WC gives cubic potassium antimonide a cell volume per atom of 37 Å^3/atom. When it is measured, the volume is 38.29 Å³/atom (diffraction).
r2SCAN gives CaSc2S4 in Pnma a cell volume per atom of 21 Å^3/atom. Measurements on CaSc2S4 (Pnma) find a volume of 20.63 Å³/atom (diffraction).
r2SCAN predicts that ThTaN3 in Pm-3m, #221 has a cell volume per atom of 13 Å^3/atom.
PBE+D4 gives B2AsSb in P-4m2, #115 (+2.4% biaxial strain in the (001) plane) a cell volume per atom of 16 Å^3/atom.
GFN1-xTB (tight binding) gives anatase (titanium dioxide) (+1% biaxial strain in the (001) plane) a cell volume per atom of 10 Å^3/atom. In the lab, unstrained TiO2 (I41/amd) shows a volume of 11.35 Å³/atom (298 K, diffraction).
r2SCAN predicts that Ba2(BO3)Br in P-3m1, #164 has a cell volume per atom of 21 Å^3/atom.
r2SCAN+U predicts that K2Mn(SO4)2·2H2O in P-1, #2 has a cell volume per atom of 12 Å^3/atom. Experiment gives it a volume of 11.94 Å³/atom (diffraction).
r2SCANh predicts that MgCdSe2 in I-42d, #122 has a cell volume per atom of 27 Å^3/atom.
r2SCAN gives K2Ti2O5 (potassium dititanate) in C2/m, #12 a cell volume per atom of 16 Å^3/atom.
Stillinger-Weber (force field) predicts that wurtzite cadmium selenide (at 1 GPa) has a cell volume per atom of 27 Å^3/atom. Experimentally, CdSe (P63mc) at ambient pressure has a volume of 28.05 Å³/atom (diffraction).
r2SCAN predicts that Ca3Gd2Nb5N10 in R-3m, #166 has a cell volume per atom of 12 Å^3/atom.
r2SCAN predicts that CuCdO2 in C2, #5 has a cell volume per atom of 12 Å^3/atom.
r2SCAN+rVV10 gives KSrP in Pnma, #62 a cell volume per atom of 31 Å^3/atom.
PBEsol gives NaNGeO in R3m, #160 a cell volume per atom of 18 Å^3/atom.
GFN1-xTB (tight binding) gives B4PN3 in Cm, #8 a cell volume per atom of 7 Å^3/atom.
r2SCAN predicts that A15 triniobium aluminide in Pm-3n, #223 has a cell volume per atom of 17 Å^3/atom.
r2SCAN gives Na8La2O4(O2)3 in R3m, #160 a cell volume per atom of 14 Å^3/atom.
r2SCAN+rVV10 predicts that NaTl3V2O6F2 in P-3m1 has a cell volume per atom of 17 Å^3/atom.
r2SCAN+rVV10 predicts that Ca2Pt2Cd in Immm, #71 has a cell volume per atom of 22 Å^3/atom.
PBE predicts that HfZrSnO6 in P3m1, #156 has a cell volume per atom of 11 Å^3/atom.
r2SCAN predicts that CaCdCr4Te8 in F-43m, #216 has a cell volume per atom of 30 Å^3/atom.
r2SCAN+rVV10 predicts that YBiTeS2 in P3m1, #156 has a cell volume per atom of 28 Å^3/atom.
r2SCAN+rVV10 gives antifluorite lithium sulfide in Fm-3m, #225 a cell volume per atom of 15 Å^3/atom. Measurements on Li2S (Fm-3m) find a volume of 15.62 Å³/atom (diffraction).
r2SCAN+rVV10 gives Rb2GeS2 in P2_1/m, #11 a cell volume per atom of 30 Å^3/atom.
r2SCAN gives CuZnGa in F-43m, #216 a cell volume per atom of 16 Å^3/atom.
r2SCAN+D3 predicts that HfTi2N3Br3 in Pmmn has a cell volume per atom of 19 Å^3/atom.
r2SCAN+D3 gives L-antimony(III) oxyfluoride a cell volume per atom of 16 Å^3/atom. Measurements on SbOF (Pnma) find a volume of 16.62 Å³/atom (diffraction).
r2SCAN gives KMn4Sb2As in P4/mmm, #123 a cell volume per atom of 25 Å^3/atom.
PET-OMat-S (machine-learned potential) predicts that tetragonal platinum(II) sulfide has a cell volume per atom of 19 Å^3/atom. As measured, PtS (P42/mmc) has a volume of 18.36 Å³/atom (diffraction).
PBE predicts that fcc iridium in Fm-3m, #225 (+1.2% uniaxial strain along [001]) has a cell volume per atom of 15 Å^3/atom. In experiments on unstrained Ir (Fm-3m), the volume is 14.15 Å³/atom (diffraction).
r2SCAN gives Cs2SrH2F2 in I4/mmm a cell volume per atom of 25 Å^3/atom.
r2SCAN+rVV10 predicts that K4CuO2I2 in Ibam, #72 has a cell volume per atom of 29 Å^3/atom.